{"compound": "SrAl₂Te₂Se₂", "space_group": "Pnc2, No. 30", "method": "DFT-r2SCAN", "average volume per atom [Å³ per atom]": 30.6}
{"compound": "ZnHgSe₂", "space_group": "Cm, No. 8", "system": "-1% uniaxial strain along [001]", "method": "Stillinger-Weber (force field)", "average volume per atom [Å³ per atom]": 25.2}
{"compound": "Ti5TaSn2", "space_group": "I4/mmm", "method": "DFT-r2SCAN", "average volume per atom [Å³ per atom]": 18.1}
{"compound": "Hf3FeIr2", "space_group": "P4/mmm", "system": "-2.4% biaxial strain in the (001) plane", "method": "SOGGA", "average volume per atom [Å³ per atom]": 16.3}
{"compound": "Ga₂TaO₅", "space_group": "P1, No. 1", "method": "DFT-r2SCAN", "average volume per atom [Å³ per atom]": 11.8}
{"compound": "SiBi₄Te₇", "space_group": "P-3m1, No. 164", "system": "-1.5% biaxial strain in the (0001) plane", "method": "r2SCAN+rVV10", "average volume per atom [Å³ per atom]": 32.8}
{"compound": "Mg₃SnS₄", "space_group": "P4/mmm, No. 123", "method": "DFT-HSE06", "average volume per atom [Å³ per atom]": 19.6}
{"compound": "PuO3", "space_group": "Pm-3m", "method": "r2SCAN+U", "average volume per atom [Å³ per atom]": 17.1}
{"compound": "Mg₃Cd₂ZnSe₆", "space_group": "P3m1, No. 156", "method": "DFT-HSE06", "average volume per atom [Å³ per atom]": 26.7}
{"compound": "ScHf₃Ti₂", "space_group": "P-62m, No. 189", "method": "DFT-PBEsol", "average volume per atom [Å³ per atom]": 20.2}
{"compound": "KRuO₃", "space_group": "R-3, No. 148", "system": "+1.5% biaxial strain in the (0001) plane", "method": "DFT-PBEsol", "average volume per atom [Å³ per atom]": 14.6}
{"compound": "ZrRu₂", "space_group": "Fd-3m, No. 227", "method": "DFT-r2SCAN", "average volume per atom [Å³ per atom]": 16.4, "lab value": "ZrRu2 (P63/mmc): volume = 16.23 Å³/atom (diffraction)"}
{"compound": "Ba₃SrTaNbO₉", "space_group": "P3m1, No. 156", "system": "+2% biaxial strain in the (0001) plane", "method": "MACE-MPA-0 (machine-learned potential)", "average volume per atom [Å³ per atom]": 16.5}
{"compound": "Ge₄AsP₃", "space_group": "I4mm, No. 107", "method": "DFT (LDA)", "average volume per atom [Å³ per atom]": 17.7}
{"compound": "Pd3Tl2S2", "space_group": "R-3m", "method": "DFT-r2SCAN", "average volume per atom [Å³ per atom]": 20.2}
{"compound": "PtSSe", "space_group": "Cm, No. 8", "method": "HSE06+D3", "average volume per atom [Å³ per atom]": 19.7}
{"compound": "Sr2Ca2Sb2Se", "space_group": "I4/mmm", "method": "rSCAN", "average volume per atom [Å³ per atom]": 35.0}
{"compound": "HgY", "space_group": "Pm-3m", "method": "DFT (LDA)", "average volume per atom [Å³ per atom]": 23.8, "lab value": "volume = 24.96 Å³/atom (diffraction)"}
{"compound": "Ba2VO4", "space_group": "Fmmm", "method": "DFT-PBEsol", "average volume per atom [Å³ per atom]": 14.4}
{"compound": "Cu₃In₃SeS₅", "space_group": "P31m, No. 157", "method": "DFT-r2SCAN", "average volume per atom [Å³ per atom]": 21.9}
{"compound": "ScZrAl", "space_group": "P4/nmm", "method": "SevenNet-l3i5 (machine-learned potential)", "average volume per atom [Å³ per atom]": 21.2}
{"compound": "Yb3Ag2HgGe3", "space_group": "Amm2", "method": "DFT-r2SCAN", "average volume per atom [Å³ per atom]": 21.1}
{"compound": "MoW₇", "space_group": "P4/mmm, No. 123", "method": "BEEF-vdW", "average volume per atom [Å³ per atom]": 16.2}
{"compound": "HfIr₄Zn₂Ga", "space_group": "P4/mmm, No. 123", "method": "DFT-r2SCAN", "average volume per atom [Å³ per atom]": 14.5}